Computed values

Formula	Symmetry	System	Method	Remark	Result	lab value
orthorhombic GaSnY2	Amm2, No. 38	-	r2SCAN	-	Vzz(Ga) -5.19 ×10²¹ V/m²; asymmetry parameter of the electric field gradient at Ga 0.43; magnitude of e²qQ/h at the Ga site 21.5 MHz; highest-frequency Ga NQR line 11.1 MHz; Vzz(Sn) -9.60 ×10²¹ V/m²; asymmetry parameter of the electric field gradient at Sn 0.34	-
monoclinic Ba2CoO6Ru	C2/m, No. 12	-	r2SCAN+U	-	C11 226 GPa; C12 77.6 GPa; C13 75.4 GPa; C22 199 GPa; C23 64.5 GPa; C33 255 GPa	-
apatite-type Ba5FMn3O12	-	-	r2SCAN+U	-	Ba 5p orbital occupancy per atom 5.9; band center ε_5p − E_VBM of occupied Ba states -11.17 eV; Mn 3d orbital occupancy per atom 4.8; band center ε_3d − E_VBM of occupied Mn states -4.34 eV; O 2p orbital occupancy per atom 5.0; band center ε_2p − E_VBM of occupied O states -2.92 eV	-
PbEuBr4	R-3m	-	r2SCAN+rVV10	-	distance between the nearest europium and bromine atoms 3.01 angstrom; distance between the nearest lead and bromine atoms 3.04 angstrom	-
tetragonal Cu5Si2	P-42c, No. 112	-	r2SCAN	-	V/N 12 Å³ per atom	-
monoclinic IrO4V	C2/m, No. 12	-	r2SCAN+U	-	V/N 12 Å³ per atom	-
Tutton salt Rb2Mn(SO4)2·6H2O	-	-	r2SCAN+U	-	Weiss constant θ 0.17 K	-
tetragonal AuNi8PdV2	P-4m2, No. 115	-	MACE-MPA-0 (machine-learned potential)	-	lowest optical-branch frequency at the BZ center (negative for an imaginary mode) 72.84 cm⁻¹	-
a-Ge24As12Te64 (at.%)	-	-	r2SCAN+rVV10	a learned potential made the glass	harmonic cV at 100 K 0.181 kJ/(kg K); harmonic cV at 150 K 0.205 kJ/(kg K); harmonic cV at 200 K 0.215 kJ/(kg K); harmonic cV at 250 K 0.220 kJ/(kg K); harmonic cV at 300 K 0.224 kJ/(kg K); harmonic cV at 400 K 0.227 kJ/(kg K)	-
hexagonal Ac3Pt5(21-31)	P-62m, No. 189	-	r2SCAN	-	E_surf 1.1 J/m^2	-
hexagonal AsHfSbTi	P-6m2, No. 187	-	r2SCAN	-	Hf-5d N(EF) per eV per Hf atom 0.40; Ti-3d N(EF) per eV per Ti atom 0.85; Sb-5s N(EF) per eV per Sb atom 0.005; Sb-5p N(EF) per eV per Sb atom 0.039; As-4s N(EF) per eV per As atom 0.001; As-4p N(EF) per eV per As atom 0.024	-
tetragonal BeBr4Cu2	I-42m, No. 121	-	r2SCAN	-	V/N 24 Å³ per atom	-
orthorhombic I3PbTl	Cmcm, No. 63	-	r2SCAN+rVV10	-	calculated smallest direct band-gap energy Eg,dir 2.44 eV	band gap = 2.17 eV (single crystal, UV-vis-IR absorption spectroscopy)
cubic TeZn	F-43m, No. 216	-	HSE06	-	calculated band gap 2.3 eV	band gap = 2.39 eV (2 K)
orthorhombic NSb2Ti4	Pbam, No. 55	-	r2SCAN	-	net spin moment 0.0 μB per atom	-
monoclinic Al4Gd4O11	Pm, No. 6	-	r2SCAN	-	C46 0.3 GPa	-
SnSb2S2Te2	R3m	+2.4% uniaxial strain along [1-100]	r2SCAN+rVV10	-	calculated band gap 0.0 eV	-
triclinic Eu2MoO6V	P-1, No. 2	-	r2SCAN+U	-	distance between the nearest vanadium and oxygen atoms 1.96 angstrom; distance between the nearest molybdenum and oxygen atoms 2.00 angstrom; distance between the nearest europium and oxygen atoms 2.40 angstrom	-
tetragonal AgCrF2Te	P4/mmm, No. 123	spin-parallel state	HSE06	-	calculated band gap 0.0 eV	-
tetragonal Al3Sr2Zn5	P-4m2, No. 115	-	r2SCAN	-	ε2 at 3 eV excluding the intraband (Drude) term 13; ε2 at 5 eV excluding the intraband (Drude) term 4.1	-
cubic CrFe3O6	Ia-3, No. 206	double counting: following, kelvin: 600	PBEsol+DMFT at 600 K	-	magnetic-ion share of the DMFT DOS at the gap edge where that share is smaller (0 if gapless or if a wide band sets the gap) 14 %	-
tetragonal AuMoPd2	P4/mmm, No. 123	-	r2SCAN	-	asymmetry parameter of the electric field gradient at Mo 0.00; asymmetry parameter of the electric field gradient at Pd 0.00	-
AcRhSi3	Cmcm	(101) surface	r2SCAN	-	work function 3.7 eV	-
Cu2MnIn	Fm-3m	-	r2SCAN	-	first moment of the normalized copper partial phonon density of states 131 cm⁻¹; first moment of the normalized manganese partial phonon density of states 163 cm⁻¹; first moment of the normalized indium partial phonon density of states 128 cm⁻¹	-
B0.9Hf0.1O1.55–GaN interface	-	-	r2SCAN with hybrid band edges	a learned potential made the glass; this method failed a lab check: barrier for electrons	CBM of the insulator relative to the semiconductor 4.37 eV	-
P2/c LuTaO4(010) on P-3m1 SrZn2As2(0001)	-	-	r2SCAN+rVV10	-	work of separation 0.61 J/m^2; minimum atom–atom distance between film and substrate 2.12 angstrom; interface dipole Δ -0.58 eV	-
Ni2Pd3Pt2	C2/m	-	r2SCAN	-	average Bader volume of Ni 10.5 Å³; average Bader volume of Pd 14.4 Å³; average Bader volume of Pt 17.1 Å³	-
hexagonal AgLaO2	P63/mmc, No. 194	temperature: 300 K	r2SCAN	-	phononic part of the thermal conductivity 11 W/(m·K); isotopically pure lattice thermal conductivity 11 W/(m·K); phonon thermal conductivity κph in grains of size 100 nm 5.9 W/(m·K); phonon thermal diffusivity Dph 5.8 mm²/s; ρc_v 1.84 MJ/(m³ K); anharmonic phonon line width in % of frequency (heat-capacity-weighted average) 2.5	-
monoclinic Ge4MoNbTi6	C2/m, No. 12	-	PET-OMat-S (machine-learned potential)	-	lowest optical-branch frequency at the BZ center (negative for an imaginary mode) 96.78 cm⁻¹	-
orthorhombic F2O2W	Cmcm, No. 63	temperature: 600 K	r2SCAN+rVV10	-	third-order force as a percentage of the second-order force for classical thermal displacements 20; four-phonon percentage of the total scattering rate of heat-carrying phonons 24; percentage of lattice thermal conductivity from wave-like tunnelling 12	-
orthorhombic InRu2Sc8	Imm2, No. 44	-	r2SCAN	-	ε2 at 3 eV excluding the intraband (Drude) term 16; ε2 at 5 eV excluding the intraband (Drude) term 6.6	-
monoclinic C4H3CuI2N2	P21/c, No. 14	-	HSE06	-	calculated smallest direct band-gap energy Eg,dir 2.05 eV; bandgap calculated with spin–orbit coupling (SOC) 1.77 eV; calculated min. direct gap (incl. SOC) 1.93 eV	-